Calculated properties

## Li2BaSi in Pmmn
r2SCAN meta-GGA results
PDOS(EF) of barium 5d orbitals per eV per atom of Ba: 0.11
PDOS(EF) of silicon 3p orbitals per eV per atom of Si: 0.16

## GeSeS in P21/c, at 300 K
r²SCAN+rVV10 results
wavenumber below which vibrational modes carry 50% of the heat current: 35 cm-1
wavenumber below which vibrational modes carry 90% of the heat current: 111 cm-1

## KSn₂(PO₄)₃ in R3̄, No. 148, free carriers (electrons)
HSE06 with spin–orbit coupling results
Seebeck coefficient at 600 K and a carrier concentration of 1e+18 cm⁻³: -501 μV/K
Seebeck coefficient at 600 K and a carrier concentration of 1e+19 cm⁻³: -305 μV/K
Seebeck coefficient at 600 K and a carrier concentration of 1e+20 cm⁻³: -130 μV/K

## TiTa₂Cu in P4mm, No. 99
PET-OMat-S (machine-learned potential) results
volume per atom: 16.4 Å³/atom

## La₂MgNbO₆ in P2₁/c, No. 14
HSE06 hybrid DFT results
maximum absolute local magnetic moment on Nb (atomic-sphere integration): 0.42 Bohr magnetons

## C₂₂H₂₄N₂O₁₈ in P1̄, No. 2
r²SCAN+rVV10 results
distance to the convex hull: 124 meV atom⁻¹
cohesive energy: 5.01 eV/atom
D_calc: 1.74 g/cm³

## CsNpSF2 in Cmcm
r2SCAN meta-GGA results
cohesive energy: 4.95 eV/atom
D_calc: 5.82 g/cm³

## PrRu4P12 in Im-3
revPBE results
incompressibility: 158 GPa
experimental value: bulk modulus 207 GPa (give or take 12, at room temperature, by x-ray diffraction under pressure, on a powder)